{"formula": "SrGd2Al2O7", "sg": "I4/mmm", "xc": "r²SCAN", "modulus of rigidity (G) [GPa]": 114, "Young's modulus E [GPa]": 286, "transverse contraction ratio": 0.25, "theoretical density [g/cc]": 6.96, "bulk modulus [GPa]": 188, "Ranganathan–Ostoja-Starzewski anisotropy index": 0.28, "measured": "shear modulus = 108.9 GPa (polycrystal, sound velocity), Young's modulus = 257.9 GPa (polycrystal, 95.5% dense, sound velocity), Poisson's ratio = 0.243 (polycrystal, sound velocity), bulk modulus = 174.5 GPa (polycrystal, sound velocity)"}
{"formula": "SrYAuSe3", "sg": "P21/m", "xc": "r²SCAN+rVV10", "modulus of rigidity (G) [GPa]": 22.3, "Young's modulus E [GPa]": 58.4, "transverse contraction ratio": 0.31, "theoretical density [g/cc]": 6.60, "bulk modulus [GPa]": 50.2, "Ranganathan–Ostoja-Starzewski anisotropy index": 2.3}
{"formula": "LaAgSe2", "sg": "P212121", "xc": "r²SCAN+rVV10", "modulus of rigidity (G) [GPa]": 19.6, "Young's modulus E [GPa]": 52.1, "transverse contraction ratio": 0.33, "theoretical density [g/cc]": 6.17, "bulk modulus [GPa]": 49.3, "Ranganathan–Ostoja-Starzewski anisotropy index": 0.26}
{"formula": "NiAs-type TiSb", "sg": "P63/mmc", "xc": "r²SCAN", "modulus of rigidity (G) [GPa]": 47.9, "Young's modulus E [GPa]": 123, "transverse contraction ratio": 0.28, "theoretical density [g/cc]": 6.39, "bulk modulus [GPa]": 94.8, "Ranganathan–Ostoja-Starzewski anisotropy index": 2.0}